First-principles data

- Sr8Ca2La [C2/m, #12]: r2SCAN modulus of elasticity in shear 6.8 GPa, Young's modulus 17.5 GPa, Poisson's ratio (μ) 0.28, theoretical density 2.65 g/cc, bulk modulus −V(∂P/∂V) 13.5 GPa, universal anisotropy 3.7
- CsCl-type LaAg: PBE0 bulk modulus K 54 GPa; vs experiment: bulk modulus 48.9 GPa (270 K, from measured elastic constants)
- Nb2VTe4 [P21/m, #11], double counting: fixed, bands: r2scan, kelvin: 600: r2SCAN+DMFT at 600 K with a fixed double counting, paramagnetic paramagnetic DMFT band gap 0.0 eV, DMFT long-time local moment along one axis in the paramagnetic state, maximum over sites 2.17 Bohr magnetons, max. local √⟨m_z²⟩ (DMFT) 2.65 Bohr magnetons
- MgCu2-type YNi2: r2SCAN Y 4d orbital occupancy per atom 2.3, barycentre of the filled part of the Y 4d band referenced to the Fermi energy -2.58 eV, Ni 3d orbital occupancy per atom 8.9, barycentre of the filled part of the Ni 3d band referenced to the Fermi energy -1.92 eV
- C7H7Cl2N [P21/c, #14]: r2SCAN+rVV10 shifted to the HSE06 gap absorption threshold for vertical transitions at α = 1 μm⁻¹ 5.19 eV, theoretical energy difference ΔE (absorption onset minus band gap) 0.14 eV, absorption threshold for vertical transitions at α = 10 μm⁻¹ 5.29 eV, direct optical absorption coefficient α at λ = 589 nm 0.00 per μm, limiting efficiency of a 0.5-micrometre-thick solar cell based on the direct absorption spectrum 0.0 %
- Sr3CaFe4O12 [Amm2, #38]: r2SCAN+U plasma frequency ωp 3.17 eV, rms Fermi velocity ⟨v_F²⟩^(1/2) 6.27 ×10⁵ m/s, interconnect figure of merit ρλ 32.2 ×10⁻¹⁶ Ω m², minimum plasma frequency 3.11 eV, largest intraband plasma frequency 3.26 eV, resistivity scaling figure of merit ρλ for the best axis 30.9 ×10⁻¹⁶ Ω m²
- Sr2Ga2Si [C2/m, #12]: r2SCAN bulk modulus K 44 GPa
- I41md NbAs(103) on Ia-3 Gd2O3(110): r2SCAN+rVV10 minimum atom–atom distance between film and substrate 1.96 Å, interface dipole Δ 2.46 eV
- BaPb4Se5 [I4/m, #87], temperature: 300: Boltzmann equation in r2SCAN+rVV10 r2SCAN BTE mode-averaged phonon linewidth normalized by frequency at 300 K 13.06 %
- Ir4Cu2B3 [Amm2, #38], 193Ir Mössbauer spectrum: r2SCAN average Mössbauer isomer shift (IS) referenced to iridium metal -0.49 mm/s
- melt-quenched amorphous Hf0.58Al0.25Ta0.17O1.96: r2SCAN+rVV10 (remark: a learned potential made the glass) harmonic specific heat at 100 K 0.123 J/(g K), harmonic specific heat at 150 K 0.187 J/(g K), harmonic specific heat at 200 K 0.240 J/(g K), harmonic specific heat at 250 K 0.281 J/(g K), harmonic specific heat at 300 K 0.312 J/(g K), harmonic specific heat at 400 K 0.352 J/(g K)
- Ba2PrSbO6 [Fm-3m, #225]: r2SCAN mean Bader charge on barium atoms 1.59 e, mean Bader charge on praseodymium atoms 2.18 e, mean Bader charge on antimony atoms 3.05 e, mean Bader charge on oxygen atoms -1.40 e
- NbV3Mo2Si2 [Pmm2, #25], +1.5% uniaxial strain parallel to [010]: HISS atomic volume 14 Å³/atom
- Cs2Rb3Br5 [C2/m], interstitial Rb, in the growth that favours it most: r2SCAN+rVV10 with HSE06 band edges ΔHf (EF = E_VBM + Eg/2) -0.97 eV
- Y2Fe5Ni3B2 [P6mm]: r2SCAN mean Bader charge on yttrium atoms 1.66 e, mean Bader charge on iron atoms -0.15 e, mean Bader charge on nickel atoms -0.43 e, mean Bader charge on boron atoms -0.66 e
- Mg2Ge3O8 [P4332, #212]: a hybrid's calculation of manganese's light (HSE06 ΔSCF on r2SCAN+U's structure, scaled to measurement) Mn²⁺ photoluminescence (PL) energy 2.346 eV
- In3Ga2P2Sb3 [C2, #5], biaxial ε∥ = +1.6%, (010) plane: r2SCAN largest Sb–ligand distance in the first coordination shell 2.843 Å, strain perpendicular to the (010) plane -1.590 %
- Al2HfSe5 [C2/m]: r2SCAN+rVV10 atomic volume 26 Å³/atom
- Cs4SBrF [P21/m, #11]: r2SCAN with spin–orbit coupling valence-band spin splitting 0.00 meV, valence-band spin-splitting constant 0.00 eV Å, conduction band spin-splitting energy 0.00 meV, conduction band spin splitting parameter αc 0.00 eV Å
- tetragonal perovskite strontium hafnate, gold dopant on a hafnium site, site fraction 1/8: PBEsol (remark: doubtful) energy of substitution 11.5 eV
- (101) Ca11Si4O18S surface [I4/mmm, #139], terminated by Ca over 2 O, from the bulk band edges: HSE06 E_vac − E_CBM 0.9 eV
- NaLiB2N2H10 [P-1, #2], vacancy on the boron sublattice, 2i site at (0.36, 0.69, 0.7), in equilibrium with the host's decomposition products: r2SCAN with HSE06 band edges ΔHf (EF = E_VBM + Eg/2) -0.09 eV
- (112) Sc2Au surface [Pnma, #62]: r2SCAN WF 3.6 eV
- La4SbTe2S [P2/m, #10]: r2SCAN+rVV10 elastic stiffness C46 24.8 GPa
- NpCl3 (neptunium trichloride) [P63/m, #176]: r2SCAN+rVV10 shifted to the HSE06 gap index of refraction at 589 nm for light polarized perpendicular to the c-axis 1.94, n (E ∥ c, λ = 589 nm) 1.99
- TiZr6Bi [P3, #143]: r2SCAN formation energy per atom -0.1 eV per atom
- (010) Sc6GeSe2S3 surface [C2/m, #12], thickness t = 5.6 Å: LDA density of states N(E) averaged over approximately EF ± 0.2 eV 0.461 states/eV per atom
- Pd2CuSn [Pmma, #51]: r2SCAN imaginary dielectric function ε2 (interband only) at 3 eV 9.1, imaginary dielectric function ε2 (interband only) at 5 eV 7.3
- melt-quenched amorphous Si0.3636N0.1818O0.4545, lanthanum dopant on a silicon site: HSE06 (remark: this method failed its lab check in oxides; a learned potential made the glass; HSE06 spreads holes too much in silica) standard deviation over sites of the 0/-1 transition level above the valence band edge 0.35 eV
- Ba4SrMg5 [P4/mmm]: r2SCAN bulk modulus K 17 GPa
- Ge0.881Si0.119O2 [P42/mnm, #136], random alloy: r2SCAN atomic volume 9 Å³/atom
- alpha-SrGeP2O8, neutral phosphorus interstitial, vs. pure elements, 48 atoms/cell: vdW-DF (remark: doubtful: it includes the strain energy of another functional's geometry) E_f 4.5 eV